Calculated properties

HISS+SOC gives Au6As2O6SeS (space group R3) a calculated energy gap of 2.38 eV.

HSE06 gives CsMnIn2Cl5 (space group I4/mcm) a calculated energy gap of 3.34 eV.

HSE06 gives TlYMo2O8 (space group P-3m1) a calculated energy gap of 5.07 eV.

HISS predicts that ScRuNiZn (space group F-43m) has a calculated energy gap of 0.00 eV.

PBEsol gives Ir4BeB3 (space group I4/mcm) a calculated energy gap of 0.00 eV.

r2SCAN+U predicts that Mg4VO5 (space group R-3m) has a calculated energy gap of 1.99 eV.

M06-2X predicts that ScAg3As2O8 (space group C2/m) (at 2 GPa) has a calculated energy gap of 6.10 eV.

HSE06 predicts that C15H23AlSi (space group P-1) has a calculated energy gap of 3.45 eV.

Experiment gives NbRh (L1_0, P4/mmm) a band gap of 0 eV (a metal, no gap). r2SCAN gives NbRh (space group P2/m) a calculated energy gap of 0.00 eV.

HSE06 predicts that ZrTaN3 (space group Pnma) has a calculated energy gap of 0.47 eV.

DD-r2SCANH with spin-orbit coupling predicts that α-SrHfSe3 has a calculated energy gap of 1.73 eV.

Hartree-Fock gives HgZn3S2Se2 (space group R3m) (+2% equibiaxial strain in (0001)) a calculated energy gap of 7.41 eV.

r2SCAN predicts that Pt7Ag4 (space group C2/m) has a calculated energy gap of 0.00 eV.

r2SCAN+U predicts that Sr2YMn2FeO9 (space group P21/c) has a calculated energy gap of 1.96 eV.

r2SCAN+U+rVV10 gives RbCdNiCl6 (space group C2) a calculated energy gap of 0.56 eV.

HSEsol gives In4GeSe8 (space group R3m) a calculated energy gap of 0.10 eV.

HSE06 gives SrPuH2Cl8 (space group C2/m) a calculated energy gap of 2.64 eV.

HSE06 predicts that Li24RhNb7O32 (space group Cm) has a calculated energy gap of 1.80 eV.

evGW0@r2SCAN gives Br (space group P21/c) a calculated energy gap of 2.70 eV.

HSE06 predicts that Cs2AuF6 (space group I4/mmm) has a calculated energy gap of 2.15 eV.

HSE06 predicts that Na3Ca2TaSe6 (space group C2/m) has a calculated energy gap of 1.73 eV.

r2SCAN+U+rVV10 predicts that NiFe2Cl6 (space group C2/c) has a calculated energy gap of 2.25 eV.

In experiments on AgBiS2 (alloy, Fm-3m), the band gap is 0.79 eV (photothermal deflection spectroscopy). evGW@r2SCAN predicts that AgBiS2 (space group R3m) has a calculated energy gap of 2.44 eV.

SOGGA predicts that RuPd2NiGe2 (space group P-4m2) (+1% strain applied along the [001] axis) has a calculated energy gap of 0.00 eV.

HSE06 predicts that NiCo6Al (space group P4/mmm) has a calculated energy gap of 0.00 eV.

Measurements on GeBi2Te4 (R-3m) find a band gap of 0.2 eV (0 K). HSE06 predicts that GeBi2Te4 (space group R-3m) has a calculated energy gap of 1.04 eV.

When CaMoO4 (I41/a) is measured, the band gap is 3.87 eV (powder, optical band gap). HSE06 predicts that powellite (CaMoO4) has a calculated energy gap of 4.68 eV.

PBEsol gives SiCoGe (space group Pnma) a calculated energy gap of 0.00 eV.

r2SCAN gives Mg2Pd5Sb (space group Pbam) a calculated energy gap of 0.00 eV.

r2SCAN gives IrPd (space group R-3m) a calculated energy gap of 0.00 eV.

r2SCAN predicts that Ga2AlN2Sb (space group Cm) has a calculated energy gap of 0.00 eV.

HSE06 predicts that Ba2BiBr (space group R-3m) has a calculated energy gap of 1.30 eV.